| crystal | symmetry | case | functional | remark | result | experiment |
|---|---|---|---|---|---|---|
| TaRu2Zn intermetallic | P4/mmm, tetragonal | - | r2SCAN meta-GGA | - | reflectivity at 450 nm 56 %; reflectivity at 550 nm 52 %; reflectivity at 633 nm 50 %; reflectivity at 650 nm 50 % | - |
| europium magnesium hydride (Eu2Mg3H10) | C2/m, monoclinic | - | HSE06 hybrid DFT | - | calculated lowest direct bandgap 2.18 eV | - |
| ZnSn0.125Si0.875P2 | I-42d | random alloy | HSE06 hybrid DFT | - | calculated fundamental gap including spin–orbit effects 1.94 eV | - |
| ZrTaCoNi3 intermetallic | Cm, monoclinic | Cm order with 42% unlike pairs | r2SCAN meta-GGA | - | electronic DOS in a window of about ±0.4 eV centered on the Fermi energy 1.035 states/eV per atom; ΔE relative to the R3m configuration -0.791 meV atom⁻¹ | - |
| InGaGeF6 | P3m1 | - | r2SCAN+rVV10 | - | electric field gradient (EFG) V_zz at indium nuclei -9.24 ×10²¹ V/m²; electric field gradient asymmetry η at the indium nucleus 0.00; magnitude of C_Q(In) 173 MHz; highest NQR transition frequency for In 28.8 MHz; electric field gradient (EFG) V_zz at gallium nuclei 3.21 ×10²¹ V/m²; electric field gradient asymmetry η at the gallium nucleus 0.00 | - |
| MnH10C8O12 | P-1, triclinic | - | r2SCAN+U+rVV10 shifted to the HSE06 gap | - | direct absorption onset at α = 1 μm⁻¹ 4.12 eV; calculated absorption onset relative to the band gap 0.26 eV; direct absorption onset at α = 10 μm⁻¹ 4.44 eV; absorption coefficient at 589 nm from direct transitions 0.00 per μm; maximum theoretical PV efficiency for a 0.5-micrometer-thick absorber (direct absorption only) 0.0 % | - |
| bismuth scandium oxide (BiScO4) | P2/c, monoclinic | - | r2SCAN meta-GGA | - | Bi-projected mean phonon frequency 154 1/cm; Sc-projected mean phonon frequency 268 1/cm; O-projected mean phonon frequency 416 1/cm | - |
| YMg2Zn2 | I4/mmm | - | r2SCAN meta-GGA | - | electric field gradient (EFG) V_zz at zinc nuclei -2.33 ×10²¹ V/m²; electric field gradient asymmetry η at the zinc nucleus 0.00; magnitude of C_Q(Zn) 6.87 MHz; highest NQR transition frequency for Zn 2.06 MHz | - |
| ordered ZnS0.75Te0.25 | R3m, rhombohedral | -4.5% uniaxial strain along [0001] | DFT (PBEsol) | - | average volume per atom 20.8 Å³ per atom | - |
| SrMg2Pd3 | P6/mmm | - | r2SCAN meta-GGA | - | number of electrons in occupied 4d states per Pd atom 9.6; occupied Pd 4d band center relative to the Fermi level -2.89 eV | - |
| AuTaWTe4I | C2/m | no spin | r2SCAN+rVV10 | - | calculated energy gap 0.00 eV | - |
| Hf2 S3 Se3 Sn1 | P3m1, trigonal | - | HISS | - | calculated direct band gap 2.085 eV | - |
| HCl phase III | - | at 1 GPa | DFT-LDA | - | lowest Γ-point phonon frequency excluding acoustic modes (imaginary reported as negative) 92.44 1/cm | - |
| WAu5 intermetallic | Cmmm, orthorhombic | on the lattice of WIr5 | r2SCAN meta-GGA | without LO-TO splitting | highest optical phonon frequency at Γ 221 1/cm | - |
| strontium lanthanum selenide (Sr4LaSe5) | I4/mmm, tetragonal | - | r2SCAN+rVV10 | - | T_vis of a 10 nm film 92 %; hyperbolic bandwidth 0.38 eV; interband ε_2 averaged over 800–2500 nm 3.2 | - |
| V3O7 | P1 | - | r2SCAN+U+rVV10 | - | width of the fully spin-polarized energy window below the VBM 0.08 eV; CBM offset between the two spin channels 0.05 eV | - |
| Sc5Pt4Cu | P4/mmm | - | r2SCAN meta-GGA | metallic, and in good metals electrons carry most of the heat | K/G 2.98; longitudinal sound velocity 4.43 km/s; transverse sound velocity 2.13 km/s; average speed of sound 2.40 km/s; θ_D 275 K; theoretical minimum κ_L 0.72 W m⁻¹ K⁻¹ | - |
| ordered Sn0.25Ge0.75O2 | C2/m, monoclinic | +2% uniaxial strain along [100] | PET-OMAD-S+D3(BJ) (machine-learned potential) | - | energy relative to the unstrained structure 1.945 meV atom⁻¹; tension-positive uniaxial stress 3.239 GPa | - |
| CaMgAl intermetallic | P-62m, hexagonal | - | r2SCAN meta-GGA | - | average volume per atom 25.7 Å³ per atom | - |
| 2H-MoS2 | P63/mmc | Ag on Mo's site | r2SCAN+rVV10 with HSE06 band edges | - | charge-state transition level (0/−1) referenced to the VBM 0.62 eV; charge-state transition level (0/−1) under the CBM 0.85 eV; charge-state transition level (−1/−2) referenced to the VBM 1.12 eV; charge-state transition level (−1/−2) under the CBM 0.35 eV | - |
| Mg2Zr2Ag intermetallic | I4/mmm, tetragonal | - | r2SCAN meta-GGA | - | bulk modulus K 70 GPa | - |
| InBF4 | Pmn21 | electrons | r2SCAN + spin-orbit coupling | - | thermopower S with 1e+18 carriers/cm³ at 900 K -734 μV K⁻¹; thermopower S with 1e+19 carriers/cm³ at 900 K -536 μV K⁻¹; thermopower S with 1e+20 carriers/cm³ at 900 K -340 μV K⁻¹; thermopower S with 1e+21 carriers/cm³ at 900 K -157 μV K⁻¹ | - |
| Cs4SrF6 | R-3c | - | r2SCAN meta-GGA | - | valence-band separation E_v1 − E_v2 0.00 eV | - |
| magnesium manganese gallium oxide (MgMn2GaO6) | P1, triclinic | - | r2SCAN+U | - | C45 -6.9 GPa; C46 -1.4 GPa; C56 -19.1 GPa | - |
| Ag3CuF6 | P21/c | - | r2SCAN+U | - | formation energy -1.44 eV/atom | - |
| La1 Mn1 O6 Sb1 Sr1 | Pc, monoclinic | - | r2SCAN+U | - | mean local plus induced spin moment per Mn atom 5 μB | - |
| anti-Ruddlesden-Popper Ca4Sb2O (101) | I4/mmm, tetragonal | top layer Ca, then Sb, from the bulk band edges | r2SCAN+rVV10 | - | surface ionisation energy 3.25 eV | - |
| potassium iron neptunium oxide (K3FeNp2O9) | P-3m1, trigonal | - | r2SCAN meta-GGA | - | calculated lowest direct bandgap 1.76 eV; calculated fundamental gap including spin–orbit effects 1.52 eV | - |
| La5Y5Sc2 intermetallic | C2/m, monoclinic | - | r2SCAN meta-GGA | - | average volume per atom 34.0 Å³ per atom | - |
| NiRh4 intermetallic | R-3m, rhombohedral | - | r2SCAN meta-GGA | - | shortest Ni–Rh bond length 2.57 Å; Rh–Rh nearest-neighbor distance 2.67 Å | - |
| chalcopyrite ZnGeAs2 | - | - | PET-MAD-S 1.6 (machine-learned potential) | - | isotropic average of the lattice thermal conductivity tensor at 300 K 21.38 W m⁻¹ K⁻¹; κ_L (⊥ c, 300 K) 21.32 W m⁻¹ K⁻¹; c-axis lattice thermal conductivity at 300 K 21.51 W m⁻¹ K⁻¹; Tr(κ_L)/3 at 300 K with zero isotopic mass variance 22.23 W m⁻¹ K⁻¹ | thermal conductivity = 0.114 W/(cm K) (chalcopyrite), thermal conductivity = 11 W/(m K) (300 K), thermal conductivity = 10.5 W/(m K) (298 K) |
| Ba1 Ge2 O7 Ti1 | C2, monoclinic | at 600 K | r2SCAN meta-GGA | - | phononic part of the thermal conductivity for heat flow along the crystallographic a axis 2.1 W m⁻¹ K⁻¹; κ_L,b 1.4 W m⁻¹ K⁻¹; lattice thermal conductivity κ_l in the c direction 2.3 W m⁻¹ K⁻¹ | - |